DFT results

VNiTa2Si2 (space group Amm2), at 6 GPa by optB88-vdW -> DOS within ~0.2 eV of EF 0.635 states/eV per atom
CsCl-type LaZn by r2SCAN+SOC -> E_f -0.33 eV atom⁻¹; vs observed: formation enthalpy = -59.99 kJ/mol, or -0.3109 eV/atom (powder, 298 K, solution calorimetry in liquid tin)
CuNi2O4 (space group P2/m, no. 10) by r2SCAN meta-GGA -> density 5.77 g/cm³, formation energy with respect to competing phases 55 meV/atom, cohesive energy (E_coh) 4.46 eV atom⁻¹
AlCTi3 (space group Pm-3m, no. 221), -1.5% biaxial strain in the (001) plane by r2SCAN meta-GGA -> ρλ product along [001] 14.14 10⁻¹⁶ Ω m², strain energy Es 8.040 meV/atom, mean in-plane stress (negative in compression) -6.102 GPa
Zr4SiTe2 (space group I4/mcm) by DFT (PBE) -> density 6.86 g/cm³, formation energy with respect to competing phases 27 meV/atom, cohesive energy (E_coh) 5.73 eV atom⁻¹, electronic DOS g(EF) 0.62 per eV per atom
vanadium diarsenide (space group C2/m, no. 12) by derived from the RPA on formation and cohesion (on PBEsol's orbitals) -> RPA formation energy of the compound per As atom -0.70 eV
SnOF2 (space group C2/c) by r2SCAN+rVV10 -> E_f -2.35 eV atom⁻¹
w-aluminum nitride, at 20 GPa by PET-OMAD-S (machine-learned potential) -> elastic stiffness constant C44 102.5 GPa, polycrystalline Poisson's ratio ν (Hill average) 0.319, aggregate compressional wave velocity VP 10.91 km s⁻¹, transverse wave speed cT in a polycrystalline solid 5.630 km s⁻¹, Debye temperature from elastic constants 882.9 K; vs observed: AlN (P63mc) at ambient pressure: C44 = 124.6 GPa (single crystal, 300 K), Poisson's ratio = 0.25 (ceramic, hot-pressed), longitudinal speed of sound = 11.27 km/s, transverse speed of sound = 6360 m/s, or 6.36 km/s, Debye temperature = 1150 K (298 K)
Ba2KNPo (space group P4/mmm, no. 123) by HSE06 hybrid DFT -> calculated energy band gap 0.00 eV
CoV2O4 (space group Fd-3m), u: 8.0, double counting: fixed, kelvin: 600 by PBEsol+DMFT at 600 K with U = 8 eV and a fixed double counting -> magnetic-ion contribution to the states at the poorer edge of the DMFT gap (0 if there is no gap or a wide band sets it) 82 %
AlMg2NaS4 (space group I-42m, no. 121) by r2SCAN meta-GGA -> calculated minimum direct energy gap 4.12 eV
F6K3Mn (space group P2_1/c, no. 14) by r2SCAN+U -> calculated minimum direct energy gap 1.77 eV
F6MoRb2 (space group I4/mmm, no. 139) by r2SCAN+U -> density 3.87 g/cm³, formation energy with respect to competing phases 29 meV/atom
AlCuNi (space group I4mm, no. 107) by PET-OMat-S (machine-learned potential) -> modulus of rigidity (Hill average) 39.75 GPa, Hill-averaged Young's modulus 109.5 GPa, elastic stiffness constant C11 159.6 GPa, elastic stiffness constant C12 154.5 GPa, elastic stiffness constant C13 132.3 GPa, elastic stiffness constant C33 182.6 GPa
CuScTe2 (space group I-42d, no. 122) by HSE06 hybrid DFT -> calculated energy band gap 1.83 eV
hexagonal close-packed titanium, -0.8% biaxial strain in the (0001) plane by AM05 -> calculated energy band gap 0.00 eV; vs observed: unstrained Ti (P63/mmc): band gap = 0 eV (a metal, no gap)